Computed values

1. Sc2SbTe in R-3m: GAM average volume per atom 26.2 Å³ per atom
2. Sr2VWO6 in C2/m: r²SCAN+U density of states effective mass for electrons 3.7 m₀, conduction band effective density of states N_c at 300 K 1.8e+20 cm^-3, gap to the next-higher conduction band in the same spin channel 0.55 eV, hole effective mass m_h* 1.6 m₀, hole DOS mass m_dh 6.1 m₀, VB effective density of states at 300 K 3.7e+20 cm^-3
3. Ag2SiTe3 in Imm2, uniaxial [100] strain of +1.5%: DFT-PBEsol average volume per atom 29.6 Å³ per atom
4. B-Ta2O5 in C2/c, +2% biaxial strain in the (100) plane, other dimensions held: BEEF-vdW directionally averaged hole effective mass (harmonic mean) 4.330 m₀
5. double perovskite tricalcium tungstate: HSEsol average volume per atom 12.5 Å³ per atom; vs measured: volume = 12.91 Å³/atom (diffraction)
6. MgZnSe2 in P3m1, Li on Mg's site, in the growth that favours it most: r²SCAN+rVV10 with HSE06 band edges (remark: further charges may be stable) formation energy (E_F = E_g/2) 0.18 eV
7. Rb3Ce2SnS6 in C2/m: r²SCAN+rVV10 rubidium 4p occupation number per atom 6.0, rubidium 4p band centre (filled states only, Fermi level at zero) -11.17 eV, cerium 5d occupation number per atom 2.0, cerium 4f occupation number per atom 1.1, cerium 4f band centre (filled states only, Fermi level at zero) -0.84 eV, tin 5s occupation number per atom 1.9
8. CuZnMnGaO4 in I-4: r²SCAN+U heat of formation -1.65 eV per atom
9. Cs3AgAuCl2Br3 in I4mm: DFT-PBEsol average ε_∞ 3.479, isotropically averaged refractive index n(λ → ∞) 1.865
10. La2ZnPtO6 in C2/m: DFT (r2SCAN) heat of formation -2.45 eV per atom
11. KCe2Se3 in P63/mmc: r²SCAN+rVV10 V_zz at the K nucleus -1.44 ×10²¹ V/m², η of the EFG at K 0.00, magnitude of C_Q(K) 2.10 MHz, frequency of the uppermost K NQR line 1.05 MHz
12. PdCrF6 in R-3: r²SCAN+U V_zz at the Cr nucleus -4.57 ×10²¹ V/m², η of the EFG at Cr 0.34, magnitude of C_Q(Cr) 16.6 MHz, frequency of the uppermost Cr NQR line 8.45 MHz, V_zz at the F nucleus 18.1 ×10²¹ V/m², η of the EFG at F 0.41